Calculated properties

HSE06 gives monoclinic Th5CeN6 (space group C2/m, No. 12) a calculated band gap of 0.00 eV.

r2SCAN predicts that rutile VO2 (space group P42/mnm) has a density ρ of 4.72 g/cm3, a ΔE vs. competing phases of 14 meV atom⁻¹, a cohesive energy (E_coh) of 6.08 eV per atom and a DOS(EF) of 0.43 per eV per atom. As measured, it has a density of 4.65 g/cm³ (C4 (rutile type)). As measured, VO2 (P21/c) has a cohesive energy of 5.96 eV per atom (heats of formation).

r2SCAN+rVV10 gives tetragonal Bi2PdSr (space group P4/nmm, No. 129) an interband part of Im ε(ω) at a photon energy of 3 eV of 7.3 and an interband part of Im ε(ω) at a photon energy of 5 eV of 6.7.

r2SCAN with HSE06 band edges predicts that the point defect Sn_In in tetragonal GaInN2 (space group I-42d, No. 122) (chemical potentials set by the host's decomposition products) has a formation energy (charge +1, Fermi level at VBM) of -1.38 eV and a formation energy (charge 0, Fermi level at VBM) of 0.11 eV.

PBEsol predicts that tetragonal In8Cu2AuAg (space group I4/mmm, No. 139) has an electronic DOS in a window of about ±0.4 eV centered on the Fermi energy of 0.350 states/eV per atom.

PBEsol gives tetragonal AuInBa6 (space group I4/mmm, No. 139) (remark: without LO-TO splitting) a top zone-centre optical mode of 109 cm-1.

r2SCAN with independent particles and HSE06's gap, at long wavelengths predicts that monoclinic BeB2O4 (space group Pc, No. 7) (gap: HSE06, wavelength: 589, thickness: 500) has a n(0) (IPA) of 1.68 and an independent-particle birefringence Δn in the long-wavelength limit of 0.005.

isotropic Eliashberg theory in PBEsol predicts that rhombohedral ZrHfN2 (space group R-3m, No. 166) has a superconducting critical temperature Tc from the isotropic Eliashberg equations of 7.0 K.

r2SCAN+rVV10 predicts that monoclinic C14H8Cl2N4O2 (space group C2/m, No. 12) has a ΔE_hull of 343 meV atom⁻¹, a cohesive energy (E_coh) of 5.22 eV per atom and a density ρ of 1.65 g/cm3.

DD-r2SCANH gives orthorhombic K3F2Br (space group Immm, No. 71) (uniaxially strained by +3% along [100]) a calculated band gap of 8.43 eV.

r2SCAN+rVV10 predicts that rhombohedral NiPS3 (space group R-3, No. 148) has an electron effective mass for density of states calculations of 6.1 m0, an effective DOS Nc (T = 300 K) of 3.8e+20 per cm³, an energy of the next same-spin conduction band above the lowest conduction band of 0.03 eV, a hole effective mass of 2.1 m0, a hole density-of-states effective mass of 3.2 m0 and a 300 K effective density of valence-band states NV of 1.4e+20 per cm³.

r2SCAN gives Y4TaN5 (space group I4) a cell volume per atom of 13.7 A^3/atom.

r2SCAN+D3(BJ) gives rhombohedral Ca3Sb2S4Te2 (space group R-3m, No. 166) (biaxial ε∥ = -0.75%, (0001) plane) a cell volume per atom of 25.9 A^3/atom.

HSE06 gives tetragonal Cu3Nb (space group I4/mmm, No. 139) a calculated band gap of 0.00 eV.

r2SCAN with HSE06 band edges gives O vacancy in YAlO3 (space group Pnma) (site 4c at 0.48 0.25 0.58) (remark: further charges may be stable) a ZPL (e⁻ capture at q = +2) of 3.88 eV, a Franck–Condon shift for electron capture at charge +2 of 1.22 eV, an avg. phonon energy (e⁻ capture at q = +2) of 62 meV, a lower bound on the electron–phonon coupling strength (Huang–Rhys S) for electron capture at defect charge +2 of 19.6, a classical barrier for electron capture by multiphonon emission at a center of charge +2 of 1.45 eV and a peak emission energy Eem for electron capture at charge +2 (if radiative) of 2.66 eV.

LDA predicts that RTP (RbTiO5P) has a unit cell dimension a of 12.794 angstrom, a length of lattice vector b of 6.418 angstrom and a lattice constant c of 10.467 angstrom. In experiments on it, a = 12.995, b = 6.518, c = 10.582 Å (diffraction, on the paper's own axes).

r2SCAN gives monoclinic Hg2Ca3P4 (space group C2/m, No. 12) a softest optical mode frequency at q = 0 (negative if unstable) of 51.27 cm-1.

r2SCAN gives monoclinic Tb2SmLi3S6 (space group C2/m, No. 12) an effective hole mass along the ab-plane normal of 0.45 m0, a hole effective mass along b of 2.3 m0 and a mh* (∥ a) of 2.3 m0.

r2SCAN gives ZnP2N4 (space group R-3) an electric field gradient Vzz at Zn of 3.29 ×10²¹ V/m², an asymmetry parameter of the electric field gradient at Zn of 0.90, a magnitude of e²qQ/h at the Zn site of 9.69 MHz and a highest-frequency Zn NQR line of 2.61 MHz.

r2SCAN predicts that tetragonal RhSrSi3 (space group I4mm, No. 107) has an interband part of Im ε(ω) at a photon energy of 0.5 eV of 81, an interband part of Im ε(ω) at a photon energy of 0.75 eV of 58, an interband part of Im ε(ω) at a photon energy of 1 eV of 45, an interband part of Im ε(ω) at a photon energy of 1.25 eV of 44, an interband part of Im ε(ω) at a photon energy of 1.5 eV of 30 and an interband part of Im ε(ω) at a photon energy of 2 eV of 11.

r2SCAN+rVV10 gives HNO3 (space group P21/c) a ΔE_hull of 0.0 meV atom⁻¹, a cohesive energy (E_coh) of 3.64 eV per atom and a density ρ of 2.07 g/cm3. In experiments on HNO3 (P21/c), the density is 1.895 g/cm³ (single crystal, calculated from lattice constants, X-ray).

r2SCAN+rVV10 with HSE06 band edges predicts that the LiI(100)/SrS(100) interface has a hole barrier from LiI into SrS of 0.698 eV and an electron barrier from SrS into LiI of 2.25 eV.

r2SCAN+rVV10 gives KLaO2(10-14) covered by Au(111), coincidence cell 2 a shortest nearest-neighbor distance across the interface of 2.22 angstrom and an interface dipole potential step ΔV of 2.32 eV.

r2SCAN + SOC predicts that conduction electrons in orthorhombic Ga4BaO7 (space group Pmn2_1, No. 31) has a peak τ-scaled power factor σS²/τ at 300 K of 2.5 ×10¹⁰ W/(m K² s), a peak τ-scaled power factor σS²/τ at 600 K of 6.9 ×10¹⁰ W/(m K² s) and a peak τ-scaled power factor σS²/τ at 900 K of 12 ×10¹⁰ W/(m K² s).

Meep, on r2SCAN with the gap of HSE06 gives hexagonal Ba3Te2O9 (space group P6_3/mmc, No. 194) a flat-lens zone efficiency at λ = 532 nm of 21.1 %.

HSE06 + SOC predicts that conduction electrons in zircon-type ThGeO4 has a Seebeck coefficient α for a doping density of 1e+18/cm³ at 600 K of -495 uV/K, a Seebeck coefficient α for a doping density of 1e+19/cm³ at 600 K of -299 uV/K and a Seebeck coefficient α for a doping density of 1e+20/cm³ at 600 K of -126 uV/K.

r2SCAN predicts that tetragonal IrK2CsO4 (space group I4/mmm, No. 139) has a magnitude of the spin contribution to the iridium magnetic moment in the presence of SOC of 0.62 μB and a magnitude of the spin contribution to the oxygen magnetic moment in the presence of SOC of 0.20 μB.

r2SCAN predicts that monoclinic ReCa2Na2O6 (space group C2/m, No. 12) has a ΔE_hull of 82 meV atom⁻¹, a cohesive energy (E_coh) of 5.14 eV per atom, a density ρ of 4.39 g/cm3 and a formation energy with SOC of -2.332 eV per atom.

r2SCAN predicts that hexagonal MnRb3H8 (space group P6_3mc, No. 186) has a NN Mn–H separation of 1.56 angstrom and a NN Rb–H separation of 2.86 angstrom.

r2SCAN gives Co5IrPt6 (space group Immm) a Co 3d PDOS at EF (states/eV/Co atom) of 0.69, an Ir 5d PDOS at EF (states/eV/Ir atom) of 0.80 and a Pt 5d PDOS at EF (states/eV/Pt atom) of 0.29.

PET-OMAD-S (machine-learned potential) predicts that infinite-layer CuSrO2 (biaxial ε∥ = -0.8%, (001) plane) has a softest optical mode frequency at q = 0 (negative if unstable) of 147.6 cm-1.

HSE06 predicts that CdSiAsP (space group I212121) has a calculated band gap of 1.83 eV.